formula & symmetry & case & method & result & measured \\
\hline
Sc$_4$CF$_6$ & #215 & - & r2SCAN & net magnetic moment 0.00 μB per atom & - \\
Ca2CdAs2 & Cmc21 & - & a calculation of effective masses (r2SCAN on HSE06's structure, without spin-orbit coupling) & mean hole mass 0.49 mₑ; density-of-states mass of the electrons 0.16 mₑ; electron mass in the lightest direction 0.15 mₑ; electron mass in the heaviest direction 0.21 mₑ; electrons' distance to the next band at their edge 0.45 eV; density-of-states mass of the holes 0.59 mₑ & - \\
ZnFeF$_4$ & #65 & start: HSE06 & spin-polarised G0W0@HSE06 & margin from the conduction edge up to the lowest empty d level by G0W0 from HSE06 2.32 eV & - \\
In2GaAlSb4 & P-42m & - & r2SCAN+rVV10 & calculated smallest direct gap 0.479 eV & - \\
CaAuBi & F-43m & - & PBEsol & density of states within about 0.2 eV of the Fermi level 0.125 states/eV per atom; shear modulus (Hill average) 28.51 GPa; Young's modulus (Hill average) 73.73 GPa; elastic constant C11 92.68 GPa; elastic constant C12 42.74 GPa; elastic constant C44 31.15 GPa & - \\
Nb5Si3 & I4/mcm & - & r2SCAN & density 7.13 g/cm³; energy above competing phases 44 meV/atom; cohesive energy 6.46 eV/atom; states at Fermi level 0.47 per eV per atom & density = 7.19 g/cm³ (β, X-ray) \\
MoMnP & Pnma & - & r2SCAN & density 7.92 g/cm³; energy above competing phases 9 meV/atom; cohesive energy 4.59 eV/atom; states at Fermi level 0.45 per eV per atom & - \\
B$_3$N$_2$P & #119 & (100)-plane biaxial strain: +2% & GW (G0W0@PBEsol) & calculated smallest direct gap 2.384 eV & - \\
B2 TiOs & #221 & - & PBEsol & volume 14.3 Å³ per atom & volume = 14.47 Å³/atom (diffraction) \\
PrRhTl$_4$Pb & #123 & - & PBEsol & mean linear thermal expansion at 300 K in the full quasi-harmonic approximation by PBEsol 19.3 10⁻⁶/K; share of the positive part of the expansion at 300 K that modes with a negative Grüneisen parameter cancel, by PBEsol 0.0 % & - \\
Zr$_2$RuN & #194 & - & PBEsol & lowest optical phonon at the zone centre (negative if imaginary) 50.17 cm⁻¹; resistivity from phonons at 300 K (in the basal plane) 37.56 μΩ cm; resistivity from phonons at 300 K (along c) 55.17 μΩ cm; electron-phonon coupling constant λ 0.576; electrons' mean free path at 300 K 6.699 nm & - \\
AgHg$_2$AsCl$_2$ & #122 & - & r2SCAN & mean electron effective mass 0.21 electron masses & - \\